Simulation summary

As measured, RbAg3Se2 (C2/m) has a volume of 24.75 Å³/atom (diffraction). HSEsol predicts that RbAg3Se2 [P-3m1] has a mean atomic volume of 31 Å3/atom.